Simulation summary

## Ge2Se3Cl2 in Imm2
r²SCAN+D4 results
V/N: 28 Å3/atom

## NaAg(NO2)2 in C2/m
r²SCAN results
V/N: 14 Å3/atom
observed: NaAg(NO2)2 (F222): volume = 14.32 Å³/atom (diffraction)

## Mn2(SO4)3 in Pbcn
r²SCAN+U results
largest local moment: 3.37 μB

## anti-CdCl2-type Cs2O in R-3m, at 4.5 GPa
PET-OMAD-S (machine-learned potential) results
minimum optical phonon frequency ω_min at the Γ point (imaginary modes negative): 58.51 1/cm

## B1 LiCl, at 5 GPa
r²SCAN+D3(BJ) results
V/N: 15 Å3/atom
observed: LiCl (Fm-3m) at ambient pressure: volume = 17.00 Å³/atom (diffraction)

## wurtzite ZnS in P63mc, +1.6% biaxial strain in the (0001) plane
PBEsol results
strain along the (0001) plane normal: -0.977 %

## rock-salt TiN in Fm-3m, at 1.5 GPa
PW91 results
V/N: 10 Å3/atom
observed: TiN (Fm-3m) at ambient pressure: volume = 9.49 Å³/atom (diffraction)

## TlAgSe in Pnma
r²SCAN results
static k value: 44

## antifluorite Li2S in Fm-3m, +3% shear strain between [110] and [001]
GW (G0W0@PBE) results
theoretical energy gap: 4.9 eV

## Li2Ba2AcN3 in P3m1
rev-vdW-DF2 results
net magnetic moment μ: 0.0 Bohr magnetons per atom

## Mn2CoSb in Cmcm
r²SCAN results
V/N: 15 Å3/atom

## Li2Mn3V2Cl12 in C2/m
PBE results
largest local moment: 4.31 μB
magnetic polarization J: 0.26 T
energy advantage of parallel spin alignment over the best alternative arrangement: -39 meV per magnetic atom

## Ca2Pb(TeO3)3 in P21/c
r²SCAN+rVV10 results
theoretical smallest direct band-gap energy Eg,dir: 3.17 eV

## Ba5La2Cr2O11 in I4/mmm
r²SCAN+U results
ρ: 6.30 g/cm3

## SnGe9 in I-4
r²SCAN results
V/N: 24 Å3/atom

## NaBO2 in P21/c
HSE06 results
theoretical smallest direct band-gap energy Eg,dir: 6.92 eV